rock-salt BaO (Fm-3m): theory against experiment

Electronic dielectric constant
- calculated, LDA: 4.283
- calculated, HSEsol: 3.73
- calculated, PBEsol: 4.28
- calculated, PBE+D3: 4.19
- calculated, PBE: 4.176
- calculated, HSE06: 3.67
- calculated, r²SCAN with independent particles and G0W0's gap: 3.55
- calculated, r²SCAN with independent particles and HSE06's gap, on the r²SCAN structure: 3.68
- calculated, r²SCAN with independent particles and G0W0's gap, on the r²SCAN structure: 3.55
- calculated, r2SCAN: 3.88
- calculated, r²SCAN shifted to the HSE06 gap: 3.68
- calculated, PBE0: 3.65
- calculated, r²SCAN, on the r²SCAN+D4 structure: 3.88
- calculated, r²SCAN, on the r²SCAN+rVV10 structure: 3.89
- lab: 3.83 (rocksalt)
- lab: 3.9 (from n squared)
- lab: 4 (square of refractive index)
- lab: 3.8 (rock-salt)

Entropy at 300 K
- calculated, r2SCAN: 71.86 J/(K mol BaO)
- calculated, PET-OMAD-S (machine-learned potential): 74.96 J/(K mol BaO)
- calculated, PBE: 74.94 J/(K mol BaO)
- calculated, LDA: 70.24 J/(K mol BaO)
- calculated, PBEsol: 73.3 J/(K mol BaO)
- lab: 72.1 J/(mol K) (standard entropy, cubic, 298 K)

Bulk modulus
- calculated, PBE: 69.49 GPa
- calculated, LDA: 86.19 GPa
- calculated, vdW-DF-cx: 78 GPa
- calculated, r²SCAN+D4: 77.2 GPa
- calculated, AM05: 73.4 GPa
- calculated, BLYP: 64.2 GPa
- calculated, MS2: 74.9 GPa
- calculated, BEEF-vdW: 66.2 GPa
- calculated, PBE+D3: 71.07 GPa
- calculated, PET-OMat-S+D3(BJ) (machine-learned potential): 79.37 GPa
- calculated, HSE06: 75.46 GPa
- calculated, revPBE: 63.3 GPa
- calculated, r²SCAN+rVV10: 79 GPa
- calculated, PBEsol: 78.12 GPa
- lab: 70.7 GPa (298 K, adiabatic)
- lab: 72 GPa (powder)
- lab: 75.4 GPa

Grüneisen parameter at 300 K
- calculated, PET-OMAD-S (machine-learned potential): 2.071
- calculated, PBE: 2.126
- calculated, r²SCAN, quasi-harmonic to first order: 1.86
- calculated, first-order quasi-harmonic phonons in HSE06 (with r²SCAN's k-mesh correction): 2.09
- calculated, PBEsol: 1.882
- calculated, LDA: 1.691
- calculated, r2SCAN: 1.802
- lab: 1.598 (rock salt, 296 K)
- lab: 1.631 (rock salt, 298 K)
- lab: 1.56
- lab: 1.555 (rock salt, 280 K)

Highest zone-center phonon (calculated without LO-TO splitting)
- calculated, vdW-DF3-opt2: 103 cm⁻¹
- calculated, PBE: 73.32 cm⁻¹
- calculated, LDA: 106.6 cm⁻¹
- calculated, PBEsol: 78.01 cm⁻¹
- calculated, vdW-DF-cx: 101 cm⁻¹
- calculated, PET-OMat, harmonic, on a structure that the potential relaxed and DFT didn't: 95.8 cm⁻¹
- calculated, PBE0: 100 cm⁻¹
- calculated, HSE06: 95.8 cm⁻¹
- calculated, r²SCAN+rVV10: 113 cm⁻¹
- calculated, r²SCAN+D3: 110 cm⁻¹
- calculated, r2SCAN: 103.9 cm⁻¹
- calculated, r²SCAN+D4: 106 cm⁻¹
- calculated, HSEsol: 106 cm⁻¹
- calculated, PBE+D3: 87.7 cm⁻¹
- lab: 146 cm⁻¹ (infrared TO mode)

Cohesive energy
- calculated, r²SCAN+rVV10: 5.37 eV/atom
- calculated, PBE: 5.02 eV/atom
- calculated, the RPA on formation and cohesion (on r²SCAN's orbitals): 4.93 eV/atom
- calculated, RPA, on the r²SCAN structure: 4.93 eV/atom
- calculated, r2SCAN: 5.2 eV/atom
- calculated, AFQMC on cohesion (with the RPA's size correction): 5.11 eV/atom
- calculated, AFQMC, on the r²SCAN structure: 5.12 eV/atom
- calculated, AFQMC: 5.108 eV/atom
- calculated, diffusion Monte Carlo, on the r²SCAN structure: 5.04 eV/atom
- calculated, diffusion Monte Carlo on cohesion (with LDA's fixed nodes): 5.04 eV/atom
- lab: 235 kcal/mol, or 5.1 eV per atom (six-coordinate structure)